First-principles data

Compound; Space group; Functional; Remark; Result; observed
La(H2PO2)3; P-1; DFT (r2SCAN); -; "elastic constant (C24) 3.1 GPa; elastic constant (C25) -1.5 GPa; elastic constant (C26) 4.0 GPa; elastic constant (C34) 3.7 GPa; elastic constant (C35) -2.3 GPa; elastic constant (C36) -4.0 GPa"; -
Sn3GaCu4Sr2; P-4m2; DFT (r2SCAN); -; formation energy -0.3 eV/atom; -
AuMgCa4; F-43m; DFT (r2SCAN); -; "vibrational free energy (50 K) 21 meV/atom; vibrational free energy (100 K) 15 meV/atom; vibrational free energy (200 K) -12 meV/atom; vibrational free energy (298 K) -49 meV/atom; vibrational free energy (600 K) -210 meV/atom; vibrational free energy (1000 K) -483 meV/atom"; -
HfZrS3Te; P3m1; HSE06+D3(BJ); without LO-TO splitting; highest zone-center phonon 352 cm-1; -
9R-BaRuO3; R-3m; DFT (r2SCAN); -; Curie Weiss temperature -456 K; -
PtRh2Zr; P4/mmm; DFT (r2SCAN); -; "states at Fermi level with spin-orbit coupling 0.60 per eV per atom; cohesive energy with spin-orbit coupling 6.22 eV/atom"; -
SrCrThN4; P21/m; DFT (r2SCAN); -; "hole mass (at 2° from [101]) 1.4 m_e; hole mass (along b) 1.8 m_e; hole mass (at 10° from [10−1]) 30 m_e"; -
Sn2ZnSr2OS6; P-421m; r²SCANh; -; calculated band gap 3.2 eV; band gap 3.52 eV